DFT results

[r2SCAN+rVV10 and r2SCAN] Ba2HgS5 in Pnma, No. 62: strongest infrared line = 355 cm-1, strongest infrared line's intensity = 228 km/mol, total infrared intensity = 1460 km/mol, highest polar longitudinal frequency = 465 cm-1
[SevenNet-0 (machine-learned potential)] CaAuBi in P63/mmc, No. 194: volume = 28 Å³/atom [experimental value: CaAuBi (F-43m): volume 26.80 Å³/atom (diffraction)]
[r2SCAN+rVV10] Zr5P2Te4 in R-3m: unscreened plasma energy of free electrons = 2.07 eV, least unscreened plasma energy over polarisations = 1.02 eV, lowest plasmon = 18.50 eV, sunlight absorbed by an opaque piece = 49 %, daylight through a 10 nm film = 27 %, width of hyperbolic range = 0.00 eV
[HISS] BaAg5 in F-43m: lowest optical phonon at the zone centre (negative if imaginary) = 39.20 cm⁻¹